Simulation summary

Within r²SCAN+rVV10 with HSE06 band edges, P4/mmm TaRu(101) on P41212 TeO2(101) (remark: this method failed a lab check: a barrier's change between two metals on one substrate) is found to have an n-type Schottky barrier of 1.32 eV and a p-type Schottky barrier of 2.80 eV.
thortveitite-type Ca2As2O7 (C2/m) was studied in HSE06, where its calculated minimum vertical gap between the valence and conduction bands equals 5.71 eV and its calculated E_g^SOC equals 5.71 eV.
Ag6SbAsS6 (No. 146) was studied in r²SCAN + spin-orbit coupling, where its intrinsic Seebeck coefficient along the a axis at 600 K equals 53 μV/K, its intrinsic Seebeck coefficient along the a axis at 900 K equals 112 μV/K, its undoped c-axis Seebeck coefficient at 600 K equals -525 μV/K and its undoped c-axis Seebeck coefficient at 900 K equals -396 μV/K.
Within r2SCAN, Sn2PtBaGe (No. 107) is found to have an elastic tensor component C11 of 124 GPa, an elastic tensor component C12 of 38.6 GPa, an elastic tensor component C13 of 49.7 GPa, an elastic tensor component C33 of 122 GPa, an elastic tensor component C44 of 40.8 GPa and an elastic tensor component C66 of 35.5 GPa.
A neutral V(La) center in Ga2InPtLa (No. 129) (supercell size: 30 atoms) was studied in PBEsol, where its DOS near E_F (about ±0.4 eV) equals 0.495 states/eV per atom.
Within r²SCAN+U, Co2Ag2GeO6 (No. 12) is found to have an electron DOS mass m_de of 0.42 mₑ, a N_C (300 K) of 6.9e+18 per cm³, a CB1–CB2 separation of 1.10 eV, a hole mass of 2.3 mₑ, a DOS effective mass m*_DOS (holes) of 7.0 mₑ and a N_V (300 K) of 4.6e+20 per cm³.
shandite-type Sn2Co3S2 was studied in r2SCAN, where its solar absorptance of an opaque sample equals 54 %, its daylight transmittance of a 10 nm film equals 30 %, its width of the photon-energy range with hyperbolic dispersion equals 0.00 eV and its interband ε_2 averaged over 800–2500 nm equals 17.
Within r²SCAN+rVV10, Y2MoO7 (No. 2) is found to have a magnetic moment per atom of 0.0 μB per atom.
Within r²SCAN+rVV10 with HSE06 band edges, I4/m CsAgO(101) on F-43m InSb(110) is found to have a band offset VBM(CsAgO) − VBM(InSb) of -0.896 eV and a band offset CBM(CsAgO) − CBM(InSb) of 1.62 eV.
Within r2SCAN, Cu3P4S3Br3 (No. 62) is found to have a ΔH_f of -0.3 eV per atom.
A F(O) center in NaBr·2H2O (No. 14) (Wyckoff site 4e at 0.22, 0.01, 0.72, growth conditions giving the lowest defect formation energy) was studied in r²SCAN+rVV10 with HSE06 band edges, where its formation energy in the +1 charge state with the Fermi level at the valence band maximum equals 0.24 eV, its formation energy in the 0 charge state with the Fermi level at the valence band maximum equals 3.88 eV and its formation energy in the -1 charge state with the Fermi level at the valence band maximum equals 5.57 eV.
Within r²SCAN+rVV10, KGe2Se4 (Cm) is found to have a m_e* of 0.56 mₑ.
Within r2SCAN, Ga2MnSe2S2 (No. 1) is found to have a specific heat c_v at 298 K of 0.385 J/(g K).
Bi3Ag8Ca (No. 156) was studied in r2SCAN, where its ε″ (interband, 3 eV) equals 13 and its ε″ (interband, 5 eV) equals 4.8.
AlB2-type ScB2 was studied in LDA, where its V/N equals 10 Å³ per atom. Measurements on it find a volume of 10.08 Å³/atom (diffraction).
Within r²SCAN+rVV10, Pt4BiTe8 (No. 166) is found to have a width of the photon-energy range with hyperbolic dispersion of 0.00 eV and an interband ε_2 averaged over 800–2500 nm of 30.
RhPbLi4O6 (No. 5) was studied in r2SCAN, where its absolute local spin moment on Rh including SOC equals 0.53 μ_B and its total spin magnetic moment with spin-orbit coupling equals 0.98 μB per formula unit.
Ga4IrRuSc2 (No. 38) was studied in r2SCAN, where its maximum ρλ over the transport axes equals 16.1 ×10⁻¹⁶ Ω m².
An As(i) center in AlK3As2 (No. 2) (optimal growth conditions for forming the defect) was studied in r²SCAN+rVV10 with HSE06 band edges (remark: further charges may be stable), where its formation energy in the +1 charge state with the Fermi level at the valence band maximum equals 0.91 eV, its formation energy in the 0 charge state with the Fermi level at the valence band maximum equals 0.36 eV, its formation energy in the -1 charge state with the Fermi level at the valence band maximum equals 0.97 eV, its formation energy in the -2 charge state with the Fermi level at the valence band maximum equals 2.80 eV and its formation energy in the -3 charge state with the Fermi level at the valence band maximum equals 4.16 eV.
A dilute V solute in AlFe7 (No. 139) was studied in r2SCAN (remark: it replaces Al; with a chemical potential of -0.83 eV for the replaced atom), where its solution enthalpy referenced to the pure solute element equals -0.62 eV.
GaPdSc2 (No. 225) was studied in r2SCAN, where its d_NN(Sc–Ga) equals 2.88 Å and its d_NN(Sc–Pd) equals 2.88 Å.
Within r2SCAN, ZnCuGe2O6 (No. 15) is found to have a m_e* of 6.70 mₑ.
C26H24CoF2N8O10 (No. 2) was studied in r²SCAN+rVV10, where its magnetic moment per atom equals 0.0 μB per atom.
A Ti(Ge) center in GeS2 (No. 122) (1 of 10 replaced) was studied in HSE06, where its calculated maximum gap around the Fermi energy equals 2.778 eV and its calculated ε(lowest unoccupied) − ε(highest occupied) equals 2.778 eV. Measurements on undoped GeS2 (amorphous) find an optical gap of 3.2 eV (298 K, approximate).